Calculations on TlMgCl3 [Pnma] with r2SCAN+rVV10 yield a crystallographic density Dx of 4.59 g/cc, an energy relative to competing phases of -19 meV/atom and a cohesive energy per atom of 3.47 eV atom⁻¹. With r2SCAN, we obtain for Ta3Mo [P4/mmm] a density of states within about 0.2 eV of the Fermi energy of 1.079 states/eV per atom and a Fermi velocity averaged over the Fermi surface of 5.563 10⁵ m/s. With PBE, we obtain for TiYGe [I4/mmm, No. 139] a maximum local magnetic moment of 0.78 μ_B, a Js of 0.28 T, an absolute DOS spin polarization at EF of 6 % and an E(lowest non-FM order) − E(FM) of 21 meV per magnetic atom. With r2SCAN, we obtain for ordered Ga0.5Al0.5N [R3m, No. 160] (-1.6% biaxial strain in the (0001) plane) a volume per atom of 10.6 Å^3/atom. With r2SCAN+rVV10, we obtain for SrNa3B5O10 [P-1, No. 2] a min ω_opt(Γ) of 53 cm⁻¹ and a maximum zone-center phonon frequency with LO-TO splitting of 1526 cm⁻¹. With PBEsol, we obtain for Cu2BaSe2 [I4/mmm, No. 139] (-0.5% biaxial strain in the (001) plane) an electron effective mass m* of 0.14 m_e. Calculations on CuBiO2 [P2/c, No. 13] with PBEsol yield a formation energy of -0.84 eV atom⁻¹. With derived from G₀W₀@r2SCAN, we obtain for In2Ba3O6 [I4/mmm, No. 139] a quasi-particle gap from single-shot GW of 2.43 eV. Measurements on it find a band gap of 2.8 eV (tetragonal, powder). With r2SCAN+rVV10, we obtain for LiSbTeO6 [P312, No. 149] a formation energy of -1.52 eV atom⁻¹. With r2SCAN, we obtain for BiBO3 (bismuth orthoborate) [P21/c, No. 14] a formation energy of -1.93 eV atom⁻¹. Calculations on CoGeF6 [R-3, No. 148] with r2SCAN+U yield a maximum local magnetic moment of 2.67 μ_B, a Js of 0.00 T and an E(lowest non-FM order) − E(FM) of -1 meV per magnetic atom. Calculations on a (011)-oriented surface of RhNb [Pmma, No. 51] with r2SCAN+rVV10 yield a γ_surf of 2.61 J m⁻².